Calculated properties

When BaMoSbO₆ in No. 163 is calculated with PET-OMat-S (machine-learned potential), the incompressibility is 85 GPa.
When MnFeZn4 in P4/mmm is calculated with r²SCAN, the incompressibility is 98 GPa.
When Mg₄Sb₂O in No. 139 is calculated with MACE-MPA-0 (machine-learned potential), the incompressibility is 58 GPa.
We ran r²SCAN+U on Ba3Cr2TaO9 in Ama2 and found that its incompressibility is 149 GPa.
We ran r²SCAN on Ba₃Al₂ in No. 65 and found that its incompressibility is 18 GPa.
When Sr₃SbAs₂ in No. 189 is calculated with r²SCAN+rVV10, the incompressibility is 41 GPa.
When ordered Ta₀.₅Nb₂.₅Sn in No. 115 is calculated with r²SCAN, the incompressibility is 175 GPa.
We ran GGA-PBEsol on W₂RuPd₂Si₄ in No. 156 (same cell size and shape as W₂RuNi₂Si₄) and found that its incompressibility is 292 GPa.
Experiment gives Ca2Sb2O7 (Imma) a bulk modulus of 154.6 GPa (295 K, high-pressure X-ray diffraction to 9.23 GPa). When Ca2Sb2O7 in P-1 is calculated with GGA-PBEsol, the incompressibility is 81 GPa.
We ran r²SCAN on palmierite-type strontium orthovanadate and found that its incompressibility is 91 GPa.
When Ag₃Sc₃HfSe₈ in No. 166 is calculated with r²SCAN, the incompressibility is 58 GPa.
We ran r²SCAN on Er₂HfSeS₄ in No. 62 and found that its incompressibility is 94 GPa.
When SrCaMnF₆ in No. 149 is calculated with r²SCAN+U, the incompressibility is 65 GPa.
We ran MACE-MPA-0 (machine-learned potential) on ordered Y₂S₀.₅Te₂.₅ in No. 12 and found that its incompressibility is 29 GPa.
We ran r²SCAN on Y₄PdCu₂Zn in No. 166 and found that its incompressibility is 77 GPa.
We ran r²SCAN on Ag₂SiTe₂Se in No. 36 and found that its incompressibility is 46 GPa.
We ran r²SCAN+U on V₆O₁₁F in No. 5 and found that its incompressibility is 223 GPa.
When L21 Au₂TiIn is calculated with r²SCAN, the incompressibility is 133 GPa.
When MoRu5Si4 in P4/mmm is calculated with r²SCAN, the incompressibility is 286 GPa.
We ran r²SCAN on zinc molybdate in No. 2 and found that its incompressibility is 73 GPa.
When Co₂CrV₃(PO₄)₆ in No. 1 is calculated with r²SCAN+U, the incompressibility is 151 GPa.
When FeCo₅Al₆ in No. 65 is calculated with r²SCAN, the incompressibility is 197 GPa.
We ran HSE on Hf₂GaO in No. 194 and found that its incompressibility is 161 GPa.
When Sr₂YCu₂AlO₇ in No. 46 is calculated with r²SCAN, the incompressibility is 127 GPa.
We ran r²SCAN on La₂Y₃Pt₂ in No. 12 and found that its incompressibility is 49 GPa.
When MnSnTe2 in R-3m is calculated with r²SCAN+rVV10, the incompressibility is 50 GPa.
When BeAu2O4 in P4/nmm is calculated with r²SCAN+rVV10, the incompressibility is 143 GPa.
We ran r²SCAN on L12 FeNi₃ in No. 221 and found that its incompressibility is 210 GPa.
When K5RbOTe2 in I4mm is calculated with GGA-PBEsol, the incompressibility is 14 GPa.
When MgCo₃Al₂ in No. 123 is calculated with r²SCAN, the incompressibility is 119 GPa.
In experiments on BaO (rock salt, Fm-3m), the bulk modulus is 75.4 GPa (298 K, adiabatic, Hill average of single-crystal constants, ultrasonic pulse). We ran r²SCAN on barium monoxide in No. 194 and found that its incompressibility is 75 GPa.
When AuCrGeSe₃ in No. 63 is calculated with r²SCAN, the incompressibility is 57 GPa.